First-principles data

RuSbAs (Pmn2_1), positive charge carriers (holes) / r2SCAN+SOC (remark: The undoped crystal's own electrons and holes change the coefficient by 10 μV/K or more up to 10¹⁹ per cm³ at 600 K and up to 10²⁰ at 900 K, and the second set's often at heavier doping and lower temperature too. Those values hang on the gap, and on giving electrons and holes the same relaxation time. r2SCAN usually makes a gap too narrow. HSE06 gives these bands a gap of 0.72 eV) / absolute Seebeck coefficient S(T = 900 K) at doping level N = 1e+18 cm⁻³: 36 uV/K / absolute Seebeck coefficient S(T = 900 K) at doping level N = 1e+19 cm⁻³: 88 uV/K / absolute Seebeck coefficient S(T = 900 K) at doping level N = 1e+20 cm⁻³: 319 uV/K / absolute Seebeck coefficient S(T = 900 K) at doping level N = 1e+21 cm⁻³: 212 uV/K
Fd-3m CoAl2O4(110) on P42/mnm SnO2(100) / r2SCAN+rVV10 with HSE06 band edges / valence-band edge of CoAl2O4 above that of SnO2: 1.78 eV / conduction-band edge of CoAl2O4 above that of SnO2: 4.02 eV
AgAsSe2 (R-3m) / optB86b-vdW / unit-cell edge length a: 3.903 Å / c-axis length: 19.399 Å [experimental value: a = 3.915, c = 20.376 Å (diffraction)]
In3AsSe6 (P-1) / r2SCAN+rVV10 / electron effective mass along an axis tilted 12 degrees from [1−10]: 0.26 m_e / electron eff. mass (35° off the (100) normal): 0.35 m_e / effective electron mass at 15° to the ab-plane normal: 0.46 m_e
Hf2Fe3Si (P63/mmc) / r2SCAN meta-GGA / magnetization M: 0.74 μB/atom
Hg3Te2S (Cmc21), electrons / r2SCAN+SOC (remark: The undoped crystal's own electrons and holes change the coefficient by 10 μV/K or more up to 10¹⁸ per cm³ at 300 K, up to 10¹⁹ at 600 K and up to 10¹⁹ at 900 K, and the second set's often at heavier doping and lower temperature too. Those values hang on the gap, and on giving electrons and holes the same relaxation time. r2SCAN usually makes a gap too narrow) / absolute Seebeck coefficient S(T = 300 K) at doping level N = 1e+18 cm⁻³: -91 uV/K / absolute Seebeck coefficient S(T = 300 K) at doping level N = 1e+19 cm⁻³: -56 uV/K
In0.75Al0.25As/In0.5Al0.5As0.6875Sb0.3125 on InP(001) / HSE06+SOC / conduction-band edge of In0.5Al0.5As0.6875Sb0.3125 above that of In0.75Al0.25As: 0.450 eV / valence-band edge of In0.75Al0.25As above that of In0.5Al0.5As0.6875Sb0.3125: -0.281 eV / theoretical bandgap of In0.75Al0.25As: 0.878 eV / theoretical bandgap of In0.5Al0.5As0.6875Sb0.3125: 1.048 eV
film of rutile RuO2(110) on tetragonal InBi(001) / r2SCAN+rVV10 / work of separation (WoS): 1.10 J m-2 / minimum interfacial distance: 2.10 Å / contact potential Vc: 1.04 eV